Al0.1875Ga0.8125N/Al0.875Ga0.125N on AlN(0001) by HSE06 with spin–orbit coupling (remark: this method failed a lab check: barrier for holes) => valence band offset ΔE<sub>v</sub> (positive if lower in Al<sub>0.875</sub>Ga<sub>0.125</sub>N) 0.688 eV
orthorhombic intermetallic Mg<sub>2</sub>PdAu<sub>5</sub> (space group Pbam) by DFT (r2SCAN) => formation energy from the elements -0.46 eV per atom
monoclinic Sr<sub>2</sub>N<sub>2</sub>Cl (space group C2/c), (001) in-plane biaxial strain of -1% by HISS => calculated band-gap energy 0.00 eV
monoclinic platinum tin phosphide PtSnP (space group P2<sub>1</sub>/c) by DFT (r2SCAN) => Bader partial charge averaged over Pt sites -0.71 e, Bader partial charge averaged over Sn sites 0.89 e, Bader partial charge averaged over P sites -0.18 e
monoclinic cesium cadmium tin selenide Cs<sub>2</sub>Cd<sub>7</sub>SnSe<sub>10</sub> (space group C2/c) by r²SCAN+rVV10 => formation energy from the elements -0.85 eV per atom
tetragonal gold aluminum sulfide AuAlS<sub>2</sub> (space group P4<sub>2</sub>/m) by r²SCAN+SOC (remark: doubtful: it includes the strain energy of another functional's geometry) => formation energy from the elements -0.79 eV per atom
Na<sub>0.5</sub>K<sub>0.5</sub>NbO<sub>3</sub>/LaGaO<sub>3</sub>, strained to GdScO<sub>3</sub> (001) by a dielectric-dependent hybrid with spin–orbit coupling => valence band offset ΔE<sub>v</sub> (positive if lower in LaGaO<sub>3</sub>) 0.106 eV, calculated bandgap of Na0.5K0.5NbO3 3.017 eV, calculated bandgap of LaGaO<sub>3</sub> 5.561 eV
Ba4Pt3Cu (space group Pmm2) by DFT (r2SCAN) => unscreened Drude plasma frequency ħω_p 2.92 eV, lowest principal unscreened plasma frequency 2.32 eV, lowest plasmon frequency 6.29 eV, solar absorptivity of the opaque material 57 %, visible transmittance T<sub>vis</sub> at a film thickness of 10 nm 37 %, hyperbolic spectral bandwidth Δ(ħω) 0.00 eV
orthorhombic Y<sub>4</sub>C<sub>2</sub>Te (space group Cmcm) by DFT (r2SCAN) => Y 4d projected DOS at the Fermi level (states/eV per Y atom) 0.53, C 2p projected DOS at the Fermi level (states/eV per C atom) 0.078, Te 5s projected DOS at the Fermi level (states/eV per Te atom) 0.006, Te 5p projected DOS at the Fermi level (states/eV per Te atom) 0.020
SrCaB12 (space group P4/mmm) by DFT (r2SCAN) => interband transition threshold 2.39 eV, solar absorptivity of the opaque material 72 %, visible transmittance T<sub>vis</sub> at a film thickness of 10 nm 69 %, hyperbolic spectral bandwidth Δ(ħω) 0.00 eV, average imaginary part of the interband relative permittivity (800–2500 nm) 0.01
orthorhombic yttrium rhodium germanide Y<sub>4</sub>Rh<sub>3</sub>Ge (space group Pmm2) by DFT (r2SCAN) => Ge 4p electron count per atom (filled states) 3.1, germanium 4p band centre (filled states only, Fermi level at zero) -2.42 eV
rhombohedral InGeTe<sub>3</sub> (space group R-3), substitutional iodine impurity at the tellurium site by r²SCAN+rVV10 with HSE06 band edges => transition level ε(+1/0) measured from the VBM 1.14 eV, transition level ε(+1/0) measured down from the CBM 0.01 eV
monoclinic lead zirconium titanium oxide Pb<sub>4</sub>Zr<sub>3</sub>TiO<sub>12</sub> (space group Pm) by DFT (r2SCAN) (remark: signs depend on the cell's orientation) => Pockels coefficient r<sub>13</sub> 2.12 pm/V, Pockels coefficient r<sub>31</sub> 1.07 pm/V, Pockels coefficient r<sub>23</sub> -0.54 pm/V, Pockels coefficient r<sub>51</sub> -0.04 pm/V
monoclinic Sr<sub>2</sub>BN<sub>2</sub>I (space group P2<sub>1</sub>/m), evaluated at temperature T = 300 K by DFT (r2SCAN) => lattice thermal conductivity along the a axis 1.1 W/(m·K), lattice thermal conductivity along the b axis 3.0 W/(m·K), c-axis lattice thermal conductivity 0.99 W/(m·K)
monoclinic Mg<sub>2</sub>Mn(PO<sub>4</sub>)<sub>2</sub> (space group P2<sub>1</sub>/c) by r²SCAN+U => elastic stiffness C44 52.1 GPa, elastic stiffness C55 31.9 GPa, elastic stiffness C66 37.3 GPa, elastic stiffness C15 -4.2 GPa, elastic stiffness C25 -5.1 GPa, elastic stiffness C35 -16.1 GPa
monoclinic barium sodium copper oxide Ba<sub>4</sub>NaCuO<sub>6</sub> (space group C2/m) by hybrid DFT (HSE06) (remark: doubtful) => electron band mass 4.30 m₀
Ruddlesden-Popper Sr<sub>2</sub>SnO<sub>4</sub> (space group I4/mmm), free holes by HSE06 with spin–orbit coupling => thermopower at 600 K for a doping level of 1e+18 cm⁻³ 721 uV/K, thermopower at 600 K for a doping level of 1e+19 cm⁻³ 523 uV/K, thermopower at 600 K for a doping level of 1e+20 cm⁻³ 326 uV/K, thermopower at 600 K for a doping level of 1e+21 cm⁻³ 138 uV/K
BaMo2TeO9 (space group P21) by DFT (r2SCAN) => root-mean-square displacement of Ba along one axis at 298 K 0.118 Å, root-mean-square displacement of Mo along one axis at 298 K 0.084 Å, root-mean-square displacement of Te along one axis at 298 K 0.087 Å, root-mean-square displacement of O along one axis at 298 K 0.111 Å
Y<sub>2</sub>C electride (space group R-3m) by RPBE => volume 23.7 Å³ per atom; vs measured: volume = 22.71 Å³/atom (diffraction)
tetragonal Ra<sub>2</sub>PoSe<sub>2</sub> (space group I4/mmm) by r²SCAN+rVV10 shifted to the HSE06 gap => calculated absorption onset energy minus bandgap 0.73 eV, direct absorption edge (α = 10 μm⁻¹) 2.83 eV, coefficient of direct absorption for 589 nm light 0.00 per μm, ideal solar cell efficiency for a 0.5 μm thick absorber with direct absorption only 8.6 %
orthorhombic CuBSeS (space group I2<sub>1</sub>2<sub>1</sub>2<sub>1</sub>) by r²SCAN with spin–orbit coupling => magnitude of the valence-band spin splitting 31 meV, linear spin-splitting coefficient for holes 0.44 eV Å, spin-orbit-induced spin splitting in the conduction band 8 meV
monoclinic CaAg<sub>2</sub>GeBr<sub>6</sub> (space group C2/c) by r²SCAN+rVV10 => Ag 4d electron count per atom (filled states) 9.9, VBM-referenced center of mass of the occupied Ag 4d partial DOS -2.43 eV, Ge 4s electron count per atom (filled states) 2.0, VBM-referenced center of mass of the occupied Ge 4s partial DOS -6.05 eV, Ge 4p electron count per atom (filled states) 1.6, Br 4p electron count per atom (filled states) 5.5
cubic intermetallic Cr<sub>3</sub>Ga (space group Pm-3n) by DFT (PBEsol) => magnetization M 0.00 μB per atom
monoclinic CsPuGeSe<sub>3</sub> (space group P2<sub>1</sub>/m) by r²SCAN+rVV10 => hole effective mass along b 2.3 m₀, effective hole mass along a direction tilted 19° from the normal to the a–b plane 18 m₀